At the HSE06 level, orthorhombic InRbSe (Cmcm) shows a volume per atom of 34.0 Å^3/atom.
As measured, Ag (Fm-3m) has a volume of 17.06 Å³/atom (diffraction). At the EAM (force field) level, body-centered cubic metallic silver shows a volume per atom of 17.7 Å^3/atom.
According to optPBE-vdW, tetragonal KH₄WNS₄ (I4̄) has a volume per atom of 20.2 Å^3/atom.
According to r2SCAN, monoclinic TiHf₅Ba₆O₁₈ (C2/m) has a volume per atom of 14.3 Å^3/atom.
According to r2SCAN, rhombohedral SnRh₂MgO₆ (R3) has a volume per atom of 10.9 Å^3/atom.
At the PBEsol level, hexagonal Zn₃Hf (P6₃/mmc) shows a volume per atom of 15.4 Å^3/atom.
According to r2SCAN, Ca2Ru3B5 (C2) has a volume per atom of 13.8 Å^3/atom.
At the r2SCAN level, hexagonal ReRb₃F₈ (P6₃mc) shows a volume per atom of 17.2 Å^3/atom.
In experiments on Sr3(BO3)2 (R-3c), the volume is 13.48 Å³/atom (diffraction). According to r2SCAN, Sr3(BO3)2 (Pnnm) has a volume per atom of 14.5 Å^3/atom.
According to r2SCAN+rVV10, trigonal PtBi₂O₆ (P312) has a volume per atom of 13.8 Å^3/atom.
According to r2SCAN, cubic In₂Ir (Fm3̄m) has a volume per atom of 21.4 Å^3/atom.
According to MACE-MPA-0 (machine-learned potential), monoclinic CdZnSi₂Ge₂O₁₀ (C2) has a volume per atom of 11.0 Å^3/atom.